Simulation summary

Calculations on the barium iron oxide Ba3Fe2O6 (I4/mmm) (double counting: following, kelvin: 600) with PBEsol+DMFT at 600 K yield a magnetic-ion character at the poorer band edge in DMFT, set to 0 if gapless or if a wide band determines the gap of 49 %.
Calculations on Laves phase Mg2Cu3Si with DFT-r2SCAN yield a planar-surface αs of 38 %, a localized surface plasmon resonance quality factor −ε1/ε2 at 532 nm of 0.27, a spectral reflectance at 532 nm of 64 %, a visible light transmittance of a film 10 nm thick of 15 %, a 532 nm reflectivity contrast between light polarizations of 2 points and a middle principal plasma frequency normalised by the highest of 0.68.
Calculations on the zinc ruthenium oxide ZnRu2O6 (P42/mnm) with DFT-r2SCAN yield a mean atomic volume of 10.6 Å³ per atom.
With r²SCAN, of the electrons alone, at long wavelengths, we obtain for the holmium copper bromide HoCu3Br6 (R3) a refractive index of 1.981 and an optical anisotropy Δn of 0.135.
Calculations on ordered In0.5Al0.5S (I-42d) with DFT-HSE06 yield a net magnetic moment μ of 0.00 μ_B/atom.
Calculations on intermetallic BaBi (P4/mmm) with r²SCAN+rVV10 yield a crystal density of 7.64 g/cc, an E_coh of 3.42 eV atom⁻¹ and an electronic DOS g(EF) of 0.45 per eV per atom.
Calculations on AsGaSe2Te (Cm) (using the SbGaSe2Te cell parameters) with DFT-r2SCAN yield a theoretical band-gap energy of 0.20 eV.
Calculations on the lutetium ruthenium phosphide LuRu2P2 (I4/mmm) with DFT-r2SCAN yield a net magnetic moment μ of 0.00 μ_B/atom.
Calculations on a (001)-oriented surface of intermetallic CsLa6Bi3 (I4/mmm) with DFT-PBE yield a surface formation energy of 0.06 J/m^2.
With r²SCAN+U+rVV10, we obtain for spinel MgRh2O4 a crystal density of 6.31 g/cc.
With r²SCAN+U, we obtain for the manganese fluoride MnF3 (C2/m) a largest local moment of 3.15 Bohr magnetons, a saturation magnetic polarisation Js of 0.00 T and an energy of the lowest non-ferromagnetic order relative to the ferromagnetic state of -15 meV per magnetic atom. Experiment gives MnF3 (monoclinic, C2/c) an ordered moment of 4 μB (for Mn, 4.2 K).
With PBEsol+DMFT at 600 K, we obtain for Cr2SiO4 (Fddd) (double counting: following, kelvin: 600) a magnetic-ion character at the poorer band edge in DMFT, set to 0 if gapless or if a wide band determines the gap of 82 % and a mean long-time local moment on chromium in dynamical mean-field theory of 3.9 Bohr magnetons.
With PBE+D4, we obtain for alpha-NaS (under uniaxial strain of -2% in the [1-100] direction) a hole effective mass (harmonic mean over directions) of 1.053 m0.
With rev-vdW-DF2, we obtain for NiAs-type PtSn (P63/mmc) an enthalpy of formation of -0.56 eV atom⁻¹. In experiments on PtSn (P63/mmc), the formation enthalpy is -117 kJ/mol (at 298 K, by direct calorimetry).
Calculations on the lithium tungsten fluoride LiWF4 (P2/c) with r²SCAN+U yield a crystal density of 6.31 g/cc and an energy relative to competing phases of 77 meV/atom.
With DFT-r2SCAN, we obtain for PmErCl6 (P-6) an enthalpy of formation of -2.62 eV atom⁻¹.
With PET-OMAD-S (machine-learned potential), we obtain for CuAl3 (Pm-3m) a polycrystalline longitudinal sound velocity of 5.638 km s⁻¹, a polycrystalline shear wave velocity of 2.878 km s⁻¹ and a Debye temperature from elastic constants of 391.8 K.
With optB86b-vdW, we obtain for the niobium tungsten sulfide Nb3WS8 (R3m) a crystal density of 5.27 g/cc, an energy relative to competing phases of 15 meV/atom and an electronic DOS g(EF) of 0.66 per eV per atom.
Calculations on the rubidium sodium telluride RbNaTe (P-62m) with r²SCAN+rVV10 yield a theoretical Eg (direct) of 2.08 eV.
With r²SCAN+rVV10, we obtain for mixed-valence perovskite CsAuI3 a crystal density of 5.83 g/cc, an energy relative to competing phases of -48 meV/atom and an E_coh of 2.61 eV atom⁻¹.
Calculations on hexagonal La2O3 (P-3m1) with DFT-r2SCAN yield an enthalpy of formation of -3.68 eV atom⁻¹. Experiment gives it a formation enthalpy of -428.6 kcal/mol (hexagonal, 298 K).
Calculations on the cadmium gallium molybdenum oxide Cd3Ga4MoO12 (Ia-3) with DFT-r2SCAN yield a mean atomic volume of 11.8 Å³ per atom.
Calculations on the lithium lanthanum iron nitride Li3LaFeN3 (R-3) with r²SCAN+rVV10 yield a largest local moment of 2.78 Bohr magnetons, a saturation magnetic polarisation Js of 0.00 T and an energy of the lowest non-ferromagnetic order relative to the ferromagnetic state of -19 meV per magnetic atom.
With diffusion Monte Carlo on cohesion (with LDA's fixed nodes, against r²SCAN), we obtain for Ca2Al2O5 (Ima2) a diffusion Monte Carlo correction to the cohesive energy of -0.07 eV atom⁻¹.